DFT results

| Compound | Space group | System | Functional | Remark | Result | observed |
|---|---|---|---|---|---|---|
| NO<sub>2</sub>Br | Pnma | - | HSE06+D3 | - | calculated smallest direct gap 4.12 eV; ρ 2.63 g/cc | - |
| CdMg<sub>3</sub>Ca<sub>2</sub>As<sub>4</sub> | P3m1 | - | hybrid DFT (HSE06) | - | calculated smallest direct gap 1.82 eV | - |
| CHAsO | P3m1 | - | hybrid DFT (HSE06) | - | calculated smallest direct gap 3.54 eV | - |
| GeSi<sub>2</sub>O<sub>6</sub> | C222 | +2.4% (100) biaxial strain | HSE06@PBE | - | calculated smallest direct gap 6.442 eV | - |
| rhombohedral perovskite caesium germanium bromide | - | - | hybrid DFT (HSE06) | - | calculated bandgap energy 1.53 eV | - |
| Pd<sub>2</sub>TeSe<sub>3</sub> | P2<sub>1</sub> | - | DFT (PBE) | - | formation energy -0.28 eV atom⁻¹ | - |
| LiSbTe<sub>2</sub> | R-3m | - | DFT-LDA | without LO-TO splitting | maximum zone-center phonon frequency (no LO-TO splitting) 223 cm-1 | - |
| 6R-PbI2 | R-3m | - | r2SCAN+rVV10 | - | lowest exciton binding energy including phonon screening 0.0640 eV; radius of the lowest-energy exciton including ionic screening 11.5 Å; upper phonon energy cutoff capturing nine-tenths of the lattice contribution to screening 15 meV; relative reduction in the lowest exciton's binding energy due to phonon screening 48 %; E<sub>b</sub>(direct exciton)/ħω(highest polar phonons) 4.20 | - |
| strontium zirconium oxide (SrZrO<sub>3</sub>) | P4/mbm | - | hybrid DFT (HSE06) | - | calculated bandgap energy 4.82 eV | - |
| ZrHf<sub>3</sub>Se<sub>8</sub> | C2/m | isolated sheet, 2 monolayers | PET-OMat-S+D3(BJ) (machine-learned potential) | - | energy of cleavage 0.45 J m⁻² | - |
| D019 SnNi<sub>3</sub> | - | - | DFT (PBEsol) | - | a-axis length 5.231 Å; unit-cell edge length c 4.193 Å; ρ 9.853 g/cc; average nearest-neighbour interatomic distance 2.532 Å | a = 5.293, c = 4.243 Å (Mg3Cd type (D0_19), low-temperature form, Ni-rich limit of homogeneity range) |
| Hf<sub>2</sub>SmKO<sub>6</sub> | Pmn2<sub>1</sub> | - | DFT (r2SCAN) | - | formation energy -3.52 eV atom⁻¹ | - |
| cubic sodium magnesium hydride | - | - | DFT (r2SCAN) | - | volume per atom 11.2 A^3/atom | NaMgH3 (Pnma): volume = 11.39 Å³/atom (diffraction) |
| Cu<sub>4</sub>NaS<sub>4</sub> | P-3m1 | - | DFT (r2SCAN) | - | ρ 4.33 g/cc; decomposition energy (negative if stable) 65 meV per atom; cohesive energy of the solid 3.58 eV atom⁻¹; total DOS at the Fermi energy 0.29 per eV per atom | - |
| cubic antiperovskite MgCNi<sub>3</sub> | - | -1% (001) biaxial strain | DFT (PBE) | - | calculated bandgap energy 0.00 eV | unstrained MgCNi3 (perovskite, Pm-3m): band gap = 0 eV (a metal, no gap) |
| rock salt strontium telluride | - | - | DFT (PBE) | - | conduction-band effective mass 0.36 mₑ | - |
| Al<sub>4</sub>AsP<sub>3</sub> | P-4m2 | - | DFT-LDA | - | conduction-band effective mass 0.31 mₑ | - |
| ZrScNa<sub>3</sub>Se<sub>5</sub> | Cm | - | vdW-DF3-opt2 | - | ρ 4.33 g/cc | - |
| GaAgTl<sub>2</sub>F<sub>6</sub> | R-3m | - | DFT (r2SCAN) | - | ρ 6.91 g/cc; decomposition energy (negative if stable) 29 meV per atom; cohesive energy of the solid 3.72 eV atom⁻¹ | - |
| FeAg<sub>2</sub>Li<sub>3</sub>Cl<sub>8</sub> | P-3m1 | - | r2SCAN+U | - | calculated smallest direct gap 1.64 eV | - |
| Ta<sub>2</sub>AgTlO<sub>6</sub> | Imm2 | - | DFT (r2SCAN) | - | formation energy -2.33 eV atom⁻¹ | - |
| rock-salt SrS | Fm-3m | at 6 GPa | GW (G0W0@LDA) | - | calculated smallest direct gap 4.271 eV | SrS (NaCl structure, Fm-3m) at ambient pressure: smallest direct gap = 4.83 eV (2 K, at X) |
| Al<sub>2</sub>ScB<sub>6</sub> | P6/mmm | - | DFT (PBEsol) | - | formation energy -0.35 eV atom⁻¹ | - |
| NiNaBO<sub>3</sub> | C2/c | - | r2SCAN+U | - | degree of spin polarisation of a current flowing in the best direction 0.0 %; maximum altermagnetic splitting ΔE<sub>max</sub> 0.00 eV; mean altermagnetic spin-splitting energy ⟨ΔE⟩ 0.000 eV; energy of the lowest non-altermagnetic order relative to the lowest altermagnetic order -11.1 meV per magnetic atom | - |
| B3 aluminium phosphide | - | - | PBEsol+D3(BJ) | - | volume per atom 20.3 A^3/atom | - |
| α-titanium | P6<sub>3</sub>/mmc | +0.8% (0001) biaxial strain | DFT (PBEsol) | - | lowest q = 0 optical phonon frequency ν<sub>opt</sub> (minus sign if imaginary) 130.5 cm-1 | - |
| ZnAuCa | Pnma | - | DFT (PBE) | - | volume per atom 21.8 A^3/atom | - |
| Ni<sub>2</sub>YbSrP<sub>2</sub> | P6<sub>3</sub>/mmc | - | DFT (r2SCAN) | - | ρ 6.67 g/cc; decomposition energy (negative if stable) 29 meV per atom; cohesive energy of the solid 4.38 eV atom⁻¹; total DOS at the Fermi energy 1.05 per eV per atom | - |
| rock salt barium selenide | - | ε_[111] = -2%, uniaxial | PET-OMat-S (machine-learned potential) | - | E<sub>strain</sub> 1.855 meV per atom; uniaxial normal stress (compression negative) -0.770 GPa | - |
| B2O3 | I213 | - | DFT (PBE) | - | formation energy -2.37 eV atom⁻¹ | B2O3 (phase not stated): formation enthalpy = -1273.5 kJ/mol (298.15 K) |
| W<sub>2</sub>Ag<sub>3</sub>Na<sub>3</sub>O<sub>6</sub>F<sub>6</sub> | R-3 | - | r2SCAN+rVV10 | - | B<sub>0</sub> 63 GPa | - |
| cesium auride (CsAu) | Pm-3m | - | PET-OMat-S (machine-learned potential) | - | volume per atom 41.8 A^3/atom | volume = 38.71 Å³/atom (diffraction) |